Calculated properties

Within a Pourbaix diagram (r2SCAN+rVV10, with tabulated energies of ions and oxides), BiLaOSe₂ (space group P2₁/m) is found to have a max. dissolved or volatilized atom fraction (O and H not counted, pH 7, E = −0.7 to 0.7 V) of 75 %, a volume of O-bearing solid corrosion products normalised to the parent volume where the parent is least stable in the −0.7 to 0.7 V window at pH 7 of 0.0 and a maximum Pourbaix decomposition energy at pH 7 from −0.7 to 0.7 V of 0.54 eV per atom.